Calculations on MnFe₁₅ (Pm3̄m, #221) with DFT (r2SCAN) yield a manganese phonon band centre of 203 1/cm and an iron phonon band centre of 220 1/cm.
With DFT (r2SCAN), we obtain for Y₈CoGa₂ (C2/m, #12) an Y 4d PDOS per atom integrated over occupied states of 2.1, an yttrium 4d band centre (filled states only, Fermi level at zero) of -1.29 eV, a Co 3d PDOS per atom integrated over occupied states of 7.8, a cobalt 3d band centre (filled states only, Fermi level at zero) of -1.91 eV, a Ga 4s PDOS per atom integrated over occupied states of 1.2 and a gallium 4s band centre (filled states only, Fermi level at zero) of -6.33 eV.
With r²SCAN+U, we obtain for BaMn2V2O8 (I41/acd) a volume of 13.2 Å3/atom. In the lab, it shows a volume of 13.03 Å³/atom (diffraction).
With DFT (r2SCAN), we obtain for the germanium disulphide(110) surface (I4̄2d, #122) (a half layer of Ge termination above S) a surface relaxation Δz of the outer Ge atoms (relative to the slab center, outward positive) of -1.25 Å.
Calculations on Cr₅Rh₆Pt (Immm, #71) with DFT (r2SCAN) yield an elastic modulus c11 of 300 GPa, an elastic modulus c12 of 155 GPa, an elastic modulus c13 of 140 GPa, an elastic modulus c22 of 301 GPa, an elastic modulus c23 of 158 GPa and an elastic modulus c33 of 304 GPa.
Calculations on molybdenum(III) fluoride (R3̄c, #167) (300 K) with r²SCAN+U yield a phonon frequency at 50% of cumulative κ_lat (grain size 100 nm) of 74 1/cm and a phonon frequency at 90% of cumulative κ_lat (grain size 100 nm) of 270 1/cm.
With DFT (r2SCAN), we obtain for ZnAlPS (R3m) a fixed-lattice dE_VBM/dT at room temperature of 0.25 meV/K, a VBM ZPR (fixed lattice) of 71 meV and a VB edge energy shift ΔE_v at room temperature excluding lattice expansion of 118 meV.
Calculations on a film of Tl(101̄0) [P6₃/mmc] on HfSiO₄(100) [I4₁/amd] with r²SCAN+rVV10 yield a shortest distance across the interface of 2.73 Å and an interface dipole of -0.522 eV.
With DFT (r2SCAN), we obtain for schreibersite (Fe₂NiP) a formation energy of -0.32 eV per atom.
Calculations on ZrOSe (P2₁3, #198) (600 K) with DFT (r2SCAN) yield a phonon frequency at 50% of cumulative κ_lat (grain size 100 nm) of 77 1/cm and a phonon frequency at 90% of cumulative κ_lat (grain size 100 nm) of 163 1/cm.
Calculations on F_O in K₃(SeO₄)F (I4/mcm, #140) (growth conditions most conducive to defect formation) with r²SCAN with HSE06 band edges yield a formation energy at the VBM for charge state +1 of -1.18 eV, a formation energy at the VBM for charge state 0 of 1.44 eV and a formation energy at the VBM for charge state -1 of 4.59 eV.
With DFT-LDA, we obtain for Si (C2/m) (+3.6% biaxial strain in the (010) plane) a volume of 21.5 Å3/atom. Experimentally, unstrained Si (Fd-3m) has a volume of 20.02 Å³/atom (298 K, diffraction).